Computed values

Ni15CuSn4 (P4/mmm) was studied in DFT-r2SCAN, where its E_form equals -0.08 eV per atom.
Cs₂CdGe₃Se₈ (P2₁2₁2₁) was studied in vdW-DF2, where its E_form equals -0.64 eV per atom.
BaZnTiSe₄ (P4/nbm) was studied in DFT-r2SCAN, where its E_form equals -1.48 eV per atom.
Within r2SCAN+rVV10, K5NaBr6 (C2/m) is found to have an E_form of -1.94 eV per atom.
Within DFT-r2SCAN, YSeF (P6₃/mmc) is found to have an E_form of -3.20 eV per atom.
NaAg₂TcCl₈ (P2/m) was studied in r2SCAN+rVV10, where its E_form equals -1.05 eV per atom.
Within DFT-r2SCAN, Zr2CoPt (Pmc21) is found to have an E_form of -0.69 eV per atom.
TcMn₃Po₄ (Pban) was studied in r2SCAN+rVV10, where its E_form equals -0.08 eV per atom.
Within r2SCAN+rVV10, PbRhH₂F₈ (C2/m) is found to have an E_form of -1.89 eV per atom.
Rb₃LuF₆ (C2/m) was studied in DFT-r2SCAN, where its E_form equals -3.54 eV per atom.
Within DFT-HSE06, Cu₆TiIn (P2₁/m) ((2,2) superlattice) is found to have an E_form of -0.03 eV per atom.
Rb3LiNb4(PO4)8 (P1) was studied in DFT-HSE06, where its E_form equals -2.51 eV per atom.
Within DFT-r2SCAN, Ni₄Os₃ (I4/mmm) is found to have an E_form of 0.17 eV per atom.
Within DFT-r2SCAN, Cs₂Rb₂P₂O₇ (C2/m) is found to have an E_form of -2.39 eV per atom.
Within rev-vdW-DF2, Zr5Sn3 (P63/mcm) is found to have an E_form of -0.59 eV per atom. As measured, it has a formation enthalpy of -569.6 kJ/mol (direct synthesis calorimetry).
Within DFT-HSE06, HfSi (Cmcm) (remark: doubtful: it includes the strain energy of another functional's geometry) is found to have an E_form of -0.87 eV per atom. In the lab, HfSi (Pnma) shows a formation enthalpy of -142 kJ/mol (298 K).
Zr₂TiN₃ (Immm) was studied in DFT-r2SCAN, where its E_form equals -1.89 eV per atom.
LaMgSi (I4/mmm) was studied in DFT-r2SCAN, where its E_form equals -0.58 eV per atom.
TaFeRh₂ (P4/mmm) was studied in DFT-r2SCAN, where its E_form equals -0.46 eV per atom.
Within DFT-r2SCAN, La₆CoAg₂N (P2₁/c) is found to have an E_form of -0.37 eV per atom.
Within DFT-r2SCAN, Ba₂HfO₄ (I4/mmm) is found to have an E_form of -3.42 eV per atom.
Within PET-OMAD-S (machine-learned potential), Mg3AsCl3 (Pm-3m) is found to have an E_form of -1.40 eV per atom.
La₂Pd₃AlSi₄ (P-4m2) was studied in DFT-r2SCAN, where its E_form equals -0.88 eV per atom.
Sr3Au2Sn7 (P2/m) was studied in DFT-r2SCAN, where its E_form equals -0.50 eV per atom.
Ba₂SrLa₃Ca₆ (I4mm) was studied in r2SCAN+rVV10+SOC, where its E_form equals 0.08 eV per atom.
Cs₂TaSBr₅ (I4mm) was studied in DFT-PBEsol, where its E_form equals -1.49 eV per atom.
ordered Nb₂Se₁.₅S₁.₅ (Pm) ((1,1) superlattice) was studied in DFT-r2SCAN, where its E_form equals -1.13 eV per atom.
Within vdW-DF, Rb₂SnClBr₅ (I4mm) is found to have an E_form of -1.59 eV per atom.
thenardite-type Cd₂SiO₄ was studied in r2SCAN0, where its E_form equals -2.11 eV per atom.
LiMo₂(PO₄)₃ (C2) was studied in r2SCAN+U, where its E_form equals -2.37 eV per atom.
Within vdW-DF3-opt2, ZrHfSn (P4/nmm) (remark: doubtful: it includes the strain energy of another functional's geometry) is found to have an E_form of -0.42 eV per atom.
Ru7Ag (Fmm2) was studied in DFT-PBEsol, where its E_form equals 0.28 eV per atom.